Simulation summary

compound  symmetry  theory  remark  result  experiment
Ruddlesden-Popper Hf2O7Sr3  Cmc21  HSE  -  calculated least direct gap 5.86 eV; density 6.95 g/cm³; energy above competing phases 4 meV/atom  -
molybdenum trioxide (MoO3)  Ama2  HSE  -  calculated least direct gap 3.82 eV  MoO3 (orthorhombic alpha-MoO3, Pnma): smallest direct gap 3.2 eV (nanostructure, diffuse reflectance spectroscopy)
calcium magnesium silicide (CaMgSi)  P21/m  HSE  -  calculated least direct gap 0.46 eV; calculated band gap with spin-orbit coupling 0.46 eV; calculated least direct gap with spin-orbit coupling 0.46 eV  CaMgSi (Pnma): band gap 0.26 eV (photoemission)
Mo4Se8Si  F-43m  r2SCAN+rVV10  -  calculated least direct gap 0.97 eV  -
CrO5PtY  Pna21  r2SCAN+U  -  calculated least direct gap 1.70 eV  -
Cl3LiPb  Cmcm  HSE  -  calculated least direct gap 4.90 eV  -
BBeCuGa2N8Si3  Pc  HSE  -  calculated least direct gap 3.85 eV; density 4.73 g/cm³  -
Cd3MgSe4  P-43m  GW (G0W0 from r2SCAN)  -  calculated least direct gap 2.38 eV; quasiparticle weight at valence top 0.78; quasiparticle weight at conduction bottom 0.81; calculated band gap with spin-orbit coupling 2.26 eV; calculated least direct gap with spin-orbit coupling 2.26 eV  -
Ba3O9Y4  R3  HSE  -  calculated least direct gap 5.12 eV  band gap 5.59 eV (powder, diffuse reflectance)
cesium hexafluorogermanate (Cs2GeF6)  Fm-3m  HSE  -  calculated least direct gap 8.75 eV; calculated band gap with spin-orbit coupling 8.74 eV  -
BaO8P2Sr2  R3m  HSE  -  calculated least direct gap 7.45 eV; calculated band gap with spin-orbit coupling 7.30 eV  -
YBiTe3  R3m  HSE  -  calculated least direct gap 1.45 eV  -
NiGa2TeO6  C2/c  HSE  -  calculated least direct gap 4.04 eV; calculated band gap with spin-orbit coupling 3.92 eV  -
F6Li2NaZn  C2/c  HSE  -  calculated least direct gap 1.34 eV  -
(OF2)(PF5)  P21  HSE  -  calculated least direct gap 5.92 eV  -
LaS3Sb  P21/c  r2SCANh  -  calculated least direct gap 2.28 eV; calculated band gap with spin-orbit coupling 2.23 eV; density 4.67 g/cm³; energy above competing phases 14 meV/atom  -
rock-salt sodium bromide  -  optB88-vdW  -  calculated least direct gap 4.15 eV  band gap 7.1 eV
ErO8P2Rb3  P-3m1  HSE  4f levels left out  calculated least direct gap 6.72 eV  -
C26H32Cl4N4O2Pt  P-1  HSE  -  calculated least direct gap 2.66 eV; calculated band gap with spin-orbit coupling 2.69 eV; calculated least direct gap with spin-orbit coupling 2.71 eV  -
C4CaFe3O12  R3  HSE  -  calculated least direct gap 3.81 eV  -
Co2F8Ge  P-1  r2SCAN+U  -  calculated least direct gap 4.00 eV  -
Ag2AlO12ScSi4  C2  HSE  -  calculated least direct gap 4.74 eV; calculated band gap with spin-orbit coupling 4.65 eV; density 4.42 g/cm³; energy above competing phases 43 meV/atom  -
cubic cesium hexabromostannate  -  PBE0  -  calculated least direct gap 3.43 eV  -
Cs2O2Pt  I4/mmm  HSE  -  calculated least direct gap 2.94 eV  -